r2SCAN meta-GGA predicts that the (112) surface of Ti2Pt2GaBi in I-42d (ending in Ti over Ti and Pt, from the bulk band edges) has a surface ionization energy of 3.9 eV. r2SCAN meta-GGA gives a (010)-oriented surface of AlOF in Cmcm, orthorhombic a surface ionization energy of 9.6 eV. r2SCAN meta-GGA gives NiFeS4 in P2_1/c, monoclinic a rms displacement along one axis at 0 K (Ni) of 0.041 Å, a rms displacement along one axis at 0 K (Fe) of 0.036 Å and a rms displacement along one axis at 0 K (S) of 0.043 Å. r2SCAN+U gives Na4CoAuO5 in Cmcm (remark: has imaginary modes; without LO-TO splitting) a top optical phonon of 727 cm-1. GGA-PBEsol gives CaF2-type NiSi2 a phonon-limited resistivity at 300 K of 11 μΩ cm. In the lab, it shows a resistivity of 50 μΩ cm (295 K). r2SCAN meta-GGA gives Rh3Mg2In in P4/mmm, tetragonal a volume of 15 Å³/atom. r2SCAN with HSE06 band edges gives the Mg self-interstitial in MgP2O6 in C2/c, monoclinic (remark: further charges may be stable) a zero phonon line (hole capture at charge 0) of 3.91 eV, a relaxation energy (hole capture at charge 0) of 1.62 eV, a mean phonon energy (hole capture at charge 0) of 73 meV, a lower bound on the Huang Rhys factor (hole capture at charge 0) of 22.3, a classical barrier to nonradiative capture (hole capture at charge 0) of 0.81 eV and an emission peak if radiative (hole capture at charge 0) of 2.29 eV. r2SCAN meta-GGA gives the 193Ir Mössbauer spectrum of MgIr2Ga2 in P4/mbm an isomer shift against Ir metal (Ir) of -0.39 mm/s. r2SCAN meta-GGA gives TlIn2F4 in P1, triclinic a mean Bader charge (Tl) of 0.81 e, a mean Bader charge (In) of 1.20 e and a mean Bader charge (F) of -0.80 e. HSE06+SOC predicts that free holes in ZnSnSbAs in R3m, rhombohedral has a highest power factor over relaxation time (300 K) of 4.4 ×10¹⁰ W/(m K² s), a highest power factor over relaxation time (600 K) of 16 ×10¹⁰ W/(m K² s) and a highest power factor over relaxation time (900 K) of 31 ×10¹⁰ W/(m K² s). r2SCAN meta-GGA gives Zn2HgAsI3 in Pm, monoclinic a lowest optical phonon at the zone centre (negative if imaginary) of 23.05 cm⁻¹. MACE-MPA-0 (machine-learned potential) predicts that ZrTiPbO2 in Cmcm, orthorhombic has a shear modulus (Hill average) of 14.72 GPa, a Young's modulus (Hill average) of 41.83 GPa, a highest zone-centre vibration of the computed cell of 480.5 cm⁻¹, an energy of mixing from Zr2PbO2 and Ti2PbO2 in the I4/mmm structure of 15.29 meV/atom, a Poisson's ratio (Hill average) of 0.421 and a longitudinal speed of sound in a polycrystal of 3.639 km/s. r2SCAN meta-GGA predicts that AgCuAl2Se4 in I-42m has a hole mass (in the ab plane) of 1.0 m_e and a hole mass (along c) of 0.96 m_e. r2SCAN meta-GGA predicts that Ni2Pd3Au in P4/mmm has an electrons per atom (filled shells, Ni 3d) of 8.7, a band centre from the Fermi level (filled shells, Ni 3d) of -2.00 eV, an electrons per atom (filled shells, Pd 4d) of 9.4, a band centre from the Fermi level (filled shells, Pd 4d) of -2.93 eV, an electrons per atom (filled shells, Au 5d) of 9.7 and a band centre from the Fermi level (filled shells, Au 5d) of -4.29 eV. r2SCAN meta-GGA predicts that CaZrCo4P4 in P4/mmm, tetragonal has a volume of 13 Å³/atom. r2SCAN+U predicts that KV4O10 in Pma2 has a bulk modulus of 34 GPa. r2SCAN+D3(BJ) gives a sheet of WMoS3Se in Pmc21 (2 layers) a cleavage energy of 0.5 J/m2. dielectric-dependent PBE0 predicts that a Hf0.8Sc0.2O1.9/4H-SiC gate stack (remark: a learned potential made the glass) has a calculated insulator gap of 6.232 eV. r2SCAN meta-GGA gives YAgF4 in P4/mmm, tetragonal a strongest infrared line of 211 cm-1, a strongest infrared line's intensity of 843 km/mol, a total infrared intensity of 1568 km/mol and a highest polar longitudinal frequency of 442 cm-1. r2SCAN+rVV10 with HSE06 band edges predicts that interstitial H in Cd2Sn2AsP3 in C2, monoclinic (growth conditions most conducive to defect formation) has a formation energy with Fermi level in mid gap of 1.17 eV. r2SCAN meta-GGA gives Co2NiP in I-4, tetragonal an electrons per atom (filled shells, Co 3d) of 7.8, a band centre from the Fermi level (filled shells, Co 3d) of -2.58 eV, an electrons per atom (filled shells, Ni 3d) of 8.9, a band centre from the Fermi level (filled shells, Ni 3d) of -2.32 eV, an electrons per atom (filled shells, P 3p) of 3.8 and a band centre from the Fermi level (filled shells, P 3p) of -6.14 eV. r2SCAN meta-GGA gives Ta3RhIr2 in P4/mmm, tetragonal a reflectance (450 nm) of 56 %, a reflectance (550 nm) of 52 %, a reflectance (633 nm) of 46 % and a reflectance (650 nm) of 44 %. PET-OMAD-S+D3(BJ) (machine-learned potential) predicts that a neutral missing S atom (site 5 of 5) in Hf2Sn3S10 in P-3m1, trigonal (45-atom supercell, referenced to the pure elements) has a defect formation energy of 2.0 eV. Boltzmann equation in r2SCAN predicts that Rb2TeS4 in C2/m has a share of the lattice thermal conductivity that is tunnelling between modes at 300 K by the Boltzmann equation in r2SCAN of 14.43 %, a ratio of the best direction's lattice thermal conductivity to the worst's at 300 K by the Boltzmann equation in r2SCAN of 2.66, a lattice thermal conductivity in its worst direction at 300 K by the Boltzmann equation in r2SCAN of 0.59 W/(m K), a mean width of the phonons, as a share of their frequency, at 300 K by the Boltzmann equation in r2SCAN of 5.21 % and a mean lattice thermal conductivity in r2SCAN at 300 K of 0.985 W/(m K).